compound; symmetry; system; theory; remark; calculated energy band gap [eV]; lab value
Mg4LaSi3; P4/mmm; -; HSE06; -; 0.00; -
LaOS; I4/mmm; -; r2SCAN; -; 2.20; LaOS (Cmce): optical gap = 2.56 eV (the onset of absorption within the sulphur pairs, at an unstated temperature, by diffuse reflectance, on a powder)
Pb3CdSe4; I4/mmm; I4mm order; HSE06; -; 0.00; -
Fr₂AmTe₃O₁₂; R3̄m, rhombohedral; -; r2SCAN; -; 1.25; -
GaSn2Ge; I-42d; -; HSE06; -; 0.00; -
MnCo; Pmma, orthorhombic; 2 GPa; HSE12; -; 0.00; -
Ho₃GaO₆; Cmc2₁, orthorhombic; -; r2SCAN; 4f levels left out; 4.30; -
WCrSi₄; P4/mmm, tetragonal; -; r2SCAN; -; 0.00; -
ordered Rb₀.₅Na₂.₅P; Immm, orthorhombic; -; HSE06; -; 0.52; -
Hf₅N₂; C2/c, monoclinic; -; r2SCAN; -; 0.00; -
Al₁₆O₂₃; P1, triclinic; -; r²SCAN+rVV10; -; 3.72; -
orthorhombic tridymite (silica); C222₁, orthorhombic; (001) biaxial strain, ε = +1%; TM; -; 5.49; unstrained SiO2 (phase not stated): band gap = 9.0 eV (indirect)
Cs₂InBr₅; P4/mmm, tetragonal; -; HSE06; -; 3.08; -
zinc phosphorus trisulfide (Zn₂P₂S₆); C2/m, monoclinic; -; HSE06; -; 3.18; band gap = 3.3 eV (optical absorption)
BaCu₂O₂; I4₁/amd, tetragonal; at the lattice parameters of SrCu₂O₂; PBEsol+D3(BJ); -; 1.18; -
KAg₃Br₆; Cmmm, orthorhombic; -; HSE06; -; 0.00; -
Hf2CoNiSi2Ge2; Pm; Pm order with 50% unlike pairs; HSE06; -; 0.00; -
Na₃ScBr₆; P3̄1c, trigonal; -; HSE06; -; 4.81; -
La₆TaO₁₂; R3̄, rhombohedral; -; r²SCAN+rVV10; -; 0.00; -
C₁₁H₁₁CdNO₅; P1̄, triclinic; -; HSE06; -; 4.44; -
CsBrF₂; R3̄m, rhombohedral; -; HSE06; -; 4.75; -
Rb₂KAlO₃; Cmme, orthorhombic; -; HSE06; -; 4.44; -
PbSn₃Br₈; R3̄m, rhombohedral; -; HSE06; -; 2.72; -
MoS3; P4/ncc; -; r²SCAN+rVV10; -; 1.34; -
Zn₄Si; I4̄2m, tetragonal; -; HSE06; -; 0.00; -
K3CeP2S8; P21/c; -; HSEsol; -; 3.45; -
Zr₂WTa₃; R3̄m, rhombohedral; -; HSE06; -; 0.00; -
Nb4Mo3Cr; P4/mmm; (110) surface, 4.5 Å film; HSE12; -; 0.00; -
MnNi₁₂Zn₃; P4/mmm, tetragonal; -; r2SCAN; -; 0.00; -
silicon dichloride (SiCl₂); Pnma, orthorhombic; -; HSE06; -; 2.77; -
TiNi₂SiGe; Fmm2, orthorhombic; -; r2SCAN; -; 0.00; -
Tl₂InPu₃O₁₂; C2, monoclinic; -; HSE06; -; 2.11; -